Crystal; Symmetry; Case; Method; Result; experiment
La3YAs4; Pm-3m; -; DFT (PBEsol); mean atomic volume 27.4 Å³/atom; -
SrLaNi4P4; P4/nmm; -; r2SCAN meta-GGA; E_form -0.96 eV atom⁻¹; -
NaAlSi; F-43m; -; r2SCAN meta-GGA; computed bandgap energy 0.62 eV; NaAlSi (P4/nmm): band gap = 0 eV (a metal, no gap)
cubic BaF2; Fm-3m; -; GLLB-SC; harmonic mean of the directional hole effective masses 1.530 mₑ; -
TaWRuC; P-6m2; -; DFT (PBEsol); electron-phonon resistivity at 300 K 34.7 μΩ cm; -
Bi2TaSbO8; P-1; -; HSE06 hybrid DFT; "computed minimum vertical gap between the valence and conduction bands 4.20 eV; computed E_gap with SO coupling 3.78 eV; ρ_calc 8.59 g/cm³; ΔE vs. competing phases 2 meV/atom"; -
Pd2SbI2; R3m; -; DFT (PBE); "ρ_calc 6.85 g/cm³; ΔE vs. competing phases 23 meV/atom; atomisation energy per atom 2.89 eV atom⁻¹; density of states at the Fermi level 0.52 per eV per atom"; -
hexagonal CdTe; -; -; DFT-LDA; bulk modulus 46 GPa; CdTe (F-43m): bulk modulus = 42.4 GPa
RbNaAl2Te4; I422; -; r2SCAN+rVV10; "min. optical phonon freq. -16 cm^-1; max. Gamma-point phonon frequency (incl. LO/TO splitting) 344 cm^-1"; -
Li8Pb2Bi; R-3m; -; r2SCAN meta-GGA; E_form -0.47 eV atom⁻¹; -
AlBAs2; P-4m2; -; DFT (PBEsol); "lowest optical phonon frequency at Γ (imaginary shown as negative) 116.2 cm^-1; lattice thermal conductivity parallel to c (300 K) 61.23 W/m-K"; -
Ni5Si2Te8; R-3m; -; r2SCAN+rVV10; magnetization M 0.00 μ_B/atom; -
MnVBO4; Pnma; -; r2SCAN meta-GGA; "ρ_calc 4.39 g/cm³; ΔE vs. competing phases 24 meV/atom; atomisation energy per atom 6.07 eV atom⁻¹"; -
WS2; P63/mmc; sheet, 1 layer; PBE+D3(BJ); cleavage energy 0.55 J/m2; -
Ag2S; Pn-3m; -; PET-OMat-S (machine-learned potential); mean atomic volume 26.9 Å³/atom; Ag2S (P21/c): volume = 17.97 Å³/atom (diffraction)
Tl3PaTe4; I-43m; -; r2SCAN+rVV10; "ρ_calc 7.94 g/cm³; ΔE vs. competing phases 204 meV/atom; atomisation energy per atom 3.41 eV atom⁻¹"; -